DFT-r2SCAN predicts that alpha-Sr2GeN2 has a C11 of 132 GPa, a C12 of 49.8 GPa, a C13 of 35.0 GPa, a C33 of 119 GPa, a C44 of 35.4 GPa and a C66 of 43.1 GPa.

r2SCAN+rVV10 gives the francium palladium antimonide FrPd2Sb [No. 59] an interband ε2 at 3 eV of 7.4 and an interband ε2 at 5 eV of 4.3.

r2SCAN+rVV10 gives a cubic CsPbBr3(100)/MgO(100) stack an interfacial work of separation of 0.393 J/m2, a closest atomic contact across the interface of 2.96 Å and an interface dipole (ID) of -0.117 eV.

HSE06 with spin–orbit coupling predicts that electron transport in Li10B14O25Cl2 [No. 196] has a maximum power factor divided by relaxation time at 300 K of 3.6 ×10¹⁰ W/(m K² s), a maximum power factor divided by relaxation time at 600 K of 5.1 ×10¹⁰ W/(m K² s) and a maximum power factor divided by relaxation time at 900 K of 4.5 ×10¹⁰ W/(m K² s).

GLLB-SC predicts that Ba2CdN2 [I4/mmm] (+0.5% uniaxial strain along [110]) (remark: doubtful) has an effective mass of electrons of 0.66 mₑ.

DFT-r2SCAN predicts that the strontium manganese nitride Sr3MnN3 [No. 63] has an E(VB) − E(VB−1) in the spin channel of the valence-band maximum of 0.45 eV.

DFT-HSE06 predicts that the sodium lithium plutonium iodide Na2LiPuI6 [No. 146] has a calculated minimum vertical gap between the valence and conduction bands of 2.82 eV.

r2SCAN+rVV10 with HSE06 band edges predicts that the InP(110)/Sb2Se3(100) interface has a VBO (InP relative to Sb2Se3) of 0.683 eV and a CBO (InP relative to Sb2Se3) of 0.724 eV.

r2SCAN+rVV10 gives a Si(100)/Sr4As2O(001) stack an interfacial work of separation of 1.20 J/m2, a closest atomic contact across the interface of 2.37 Å and an interface dipole (ID) of 1.94 eV.

PBEsol+D3(BJ) predicts that the beryllium copper phosphide BeCuP [No. 216] has a bulk modulus B0 of 138 GPa.

DFT-r2SCAN predicts that ordered SnSe0.5S0.5 [No. 11] has a calculated bandgap energy of 0.62 eV.

v2-sregTM predicts that SiP [No. 160] (using the GeP cell parameters) has a calculated bandgap energy of 0.27 eV. Experimentally, unstrained SiP (Cmc21) has a band gap of 1.71 eV.